Simulation summary

Crystal & Symmetry & Case & observed & Functional & Remark & Result \\
\hline
SeTeZn2 & I-42d, tetragonal & - & - & r2SCAN+rVV10 & - & heat capacity C_v at 50 K 36.8 J/(mol K); heat capacity C_v at 100 K 70.0 J/(mol K); heat capacity C_v at 200 K 90.4 J/(mol K); heat capacity C_v at 298 K 95.2 J/(mol K); heat capacity C_v at 600 K 98.8 J/(mol K); heat capacity C_v at 1000 K 99.2 J/(mol K) \\
AgCu3Mn4O12 & Im-3, cubic & - & - & r2SCAN+U & - & energy above the convex hull 62 meV per atom; N(E_F) 0.46 per eV per atom; γ_band 21.4 mJ/(mol K²); calculated density 6.30 g/cm^3 \\
BiNiTaO6 & P42nm & - & - & r2SCAN+U & - & heat capacity C_v at 50 K 27.0 J/(mol K); heat capacity C_v at 100 K 72.9 J/(mol K); heat capacity C_v at 200 K 138.6 J/(mol K); heat capacity C_v at 298 K 173.7 J/(mol K); heat capacity C_v at 600 K 208.8 J/(mol K); heat capacity C_v at 1000 K 218.7 J/(mol K) \\
As2CrMo & Pmc21, orthorhombic & (010) face, 6.2 Å film & - & PBEsol+DMFT & - & γ_el 6.808 mJ/(mol K²) \\
NaBaSc(BO3)2 & R-3 & - & - & r²SCAN & - & heat capacity C_v at 50 K 38 J/(mol K); heat capacity C_v at 100 K 91 J/(mol K); heat capacity C_v at 200 K 153 J/(mol K); heat capacity C_v at 298 K 187 J/(mol K); heat capacity C_v at 600 K 238 J/(mol K); heat capacity C_v at 1000 K 258 J/(mol K) \\
V2Os & P-3m1 & - & - & PBEsol+DMFT & - & γ_el 5.043 mJ/(mol K²) \\
Ca6S5Se & C2/m, monoclinic & - & - & r²SCAN & - & vibrational entropy at 50 K 19 J/(mol K); vibrational entropy at 100 K 92 J/(mol K); vibrational entropy at 200 K 242 J/(mol K); vibrational entropy at 298 K 348 J/(mol K); vibrational entropy at 600 K 550 J/(mol K); vibrational entropy at 1000 K 701 J/(mol K) \\
GeY & Pnma, orthorhombic & - & - & r²SCAN & - & vibrational entropy at 50 K 5.8 J/(mol K); vibrational entropy at 100 K 23.0 J/(mol K); vibrational entropy at 200 K 51.2 J/(mol K); vibrational entropy at 298 K 69.8 J/(mol K); vibrational entropy at 600 K 103.8 J/(mol K); vibrational entropy at 1000 K 129.2 J/(mol K) \\
Gd3In3Pt2 & P-62m, hexagonal & - & - & r²SCAN & - & energy above the convex hull 26 meV per atom; cohesive energy E_c 4.78 eV per atom; N(E_F) 0.57 per eV per atom; γ_band 10.80 mJ/(mol K²); calculated density 10.51 g/cm^3; SOC-corrected formation energy -0.935 eV per atom \\
SrGa2(P2O7)2 & P-1 & - & - & r²SCAN & - & heat capacity C_v at 50 K 46 J/(mol K); heat capacity C_v at 100 K 130 J/(mol K); heat capacity C_v at 200 K 256 J/(mol K); heat capacity C_v at 298 K 334 J/(mol K); heat capacity C_v at 600 K 447 J/(mol K); heat capacity C_v at 1000 K 491 J/(mol K) \\
PuSbSn2 & P4/mmm, tetragonal & - & - & r2SCAN+rVV10 & - & energy above the convex hull 11 meV per atom; cohesive energy E_c 3.85 eV per atom; N(E_F) 0.68 per eV per atom; γ_band 6.40 mJ/(mol K²); calculated density 9.87 g/cm^3; SOC-corrected formation energy -0.463 eV per atom \\
Co6Ga5 & C2/m & - & - & r²SCAN & - & energy above the convex hull 47 meV per atom; cohesive energy E_c 3.99 eV per atom; N(E_F) 0.31 per eV per atom; γ_band 8.0 mJ/(mol K²); calculated density 8.47 g/cm^3 \\
Ag3Ca2Sn & Fmmm, orthorhombic & - & - & r²SCAN & - & energy above the convex hull 67 meV per atom; cohesive energy E_c 3.03 eV per atom; N(E_F) 0.32 per eV per atom; γ_band 4.50 mJ/(mol K²); calculated density 5.98 g/cm^3; SOC-corrected formation energy -0.358 eV per atom \\
CdMgS2 & R3m, rhombohedral & - & - & r²SCAN & - & heat capacity C_v at 50 K 25.6 J/(mol K); heat capacity C_v at 100 K 51.6 J/(mol K); heat capacity C_v at 200 K 80.4 J/(mol K); heat capacity C_v at 298 K 90.0 J/(mol K); heat capacity C_v at 600 K 97.2 J/(mol K); heat capacity C_v at 1000 K 98.8 J/(mol K) \\
Ba2Lu2O5 & Ima2, orthorhombic & - & - & r²SCAN & - & vibrational entropy at 50 K 29.7 J/(mol K); vibrational entropy at 100 K 86.4 J/(mol K); vibrational entropy at 200 K 184.5 J/(mol K); vibrational entropy at 298 K 257.4 J/(mol K); vibrational entropy at 600 K 401.4 J/(mol K); vibrational entropy at 1000 K 513.0 J/(mol K) \\
La3Pd2Si2N3 & I4/mmm & - & - & r²SCAN & - & energy above the convex hull 4 meV per atom; cohesive energy E_c 5.68 eV per atom; N(E_F) 0.39 per eV per atom; γ_band 9.1 mJ/(mol K²); calculated density 7.04 g/cm^3 \\
HfTiCSe & P-6m2 & - & - & r²SCAN & - & energy above the convex hull 15 meV per atom; cohesive energy E_c 6.55 eV per atom; N(E_F) 0.23 per eV per atom; γ_band 2.16 mJ/(mol K²); calculated density 8.97 g/cm^3; SOC-corrected formation energy -1.246 eV per atom \\
In11Sr28 & Imm2, orthorhombic & - & - & r²SCAN & - & energy above the convex hull 0.0 meV per atom; cohesive energy E_c 2.35 eV per atom; N(E_F) 0.23 per eV per atom; γ_band 21.5 mJ/(mol K²); calculated density 3.83 g/cm^3 \\
Ta3NbS8 & R-3m & - & - & PBEsol+DMFT & - & γ_el 13.22 mJ/(mol K²) \\
AlMoTi2 & Fm-3m, cubic & - & - & r²SCAN & - & lowest q = 0 optical phonon frequency ν_opt (minus sign if imaginary) 178.6 cm^-1; α_V/3 (300 K) 6.816 ×10⁻⁶ K⁻¹; Gruneisen gamma at 300 K 1.356; heat capacity at constant pressure (300 K) 92.20 J/(mol K); S at 298.15 K 104.36 J/(mol K) \\
Cu2Ga2Pd & C2/m, monoclinic & - & - & r²SCAN & - & energy above the convex hull 64 meV per atom; cohesive energy E_c 3.78 eV per atom; N(E_F) 0.25 per eV per atom; γ_band 2.95 mJ/(mol K²); calculated density 9.21 g/cm^3 \\
VTi2SiC4 & P3m1 & - & - & PBEsol+DMFT & - & γ_el 8.176 mJ/(mol K²) \\
Ge2IrNi & Pmn21, orthorhombic & - & - & r²SCAN & - & energy above the convex hull 0.0 meV per atom; cohesive energy E_c 5.22 eV per atom; N(E_F) 0.16 per eV per atom; γ_band 1.52 mJ/(mol K²); calculated density 11.27 g/cm^3; SOC-corrected formation energy -0.328 eV per atom \\
C3Mn17Y2 & R3, rhombohedral & - & - & r²SCAN & - & energy above the convex hull 26 meV per atom; cohesive energy E_c 4.00 eV per atom; N(E_F) 0.79 per eV per atom; γ_band 40.9 mJ/(mol K²); calculated density 6.25 g/cm^3 \\
BiLiSe2 & Fd-3m, cubic & - & - & r2SCAN+rVV10, quasi-harmonic to first order, at constant pressure, with the electrons' part, if any & - & C_P (r²SCAN, T = 300 K) 101.6 J/(mol K) \\
GaMn2Pt & P4/mmm, tetragonal & - & - & r²SCAN & - & energy above the convex hull 0.0 meV per atom; cohesive energy E_c 4.28 eV per atom; N(E_F) 0.39 per eV per atom; γ_band 3.72 mJ/(mol K²); calculated density 10.69 g/cm^3; SOC-corrected formation energy -0.529 eV per atom \\
NiAs-type chromium antimonide (CrSb) & P63/mmc, hexagonal & - & Sommerfeld coefficient 4 mJ/(mol K²) (from 0.45 to 20 K, from the heat capacity, on a single crystal), density 7.11 g/cm³ (hexagonal, 298 K), formation enthalpy -6 kJ/mol (at 298 K, by direct synthesis calorimetry) & r²SCAN & - & energy above the convex hull 0.0 meV per atom; cohesive energy E_c 3.16 eV per atom; N(E_F) 0.40 per eV per atom; γ_band 1.90 mJ/(mol K²); calculated density 6.92 g/cm^3; SOC-corrected formation energy -0.146 eV per atom \\
Mg2P2O6·10H2O & Cm, monoclinic & - & - & r2SCAN+rVV10, harmonic & - & band-edge frequency ratio f_upper/f_lower of the first phononic bandgap calculated with r2SCAN (1 if no gap exists) 1.03; r2SCAN ZPE 196.3 meV per atom; vibrational entropy S_vib at 298 K (r2SCAN) 484 J/(mol K) \\
Ca3Y3ScS8 & R-3m & - & - & r²SCAN & - & energy above the convex hull 16 meV per atom; cohesive energy E_c 5.46 eV per atom; N(E_F) 0.26 per eV per atom; γ_band 9.2 mJ/(mol K²); calculated density 3.32 g/cm^3 \\
CoCu3Pt4 & P1, triclinic & - & - & PBEsol+DMFT & - & γ_el 66.032 mJ/(mol K²) \\
Ag3Au4Pd4 & Immm, orthorhombic & - & - & r²SCAN & - & energy above the convex hull 40 meV per atom; cohesive energy E_c 3.60 eV per atom; N(E_F) 0.36 per eV per atom; γ_band 9.2 mJ/(mol K²); calculated density 13.95 g/cm^3; SOC-corrected formation energy -0.080 eV per atom \\
amorphous Hf33.6Sc3.3O44.8N18.3 & - & - & - & r2SCAN+rVV10 & a learned potential made the glass & vibrational contribution to the entropy at 300 K 2.45 k_B per atom; energy of zero-point motion 67.7 meV per atom \\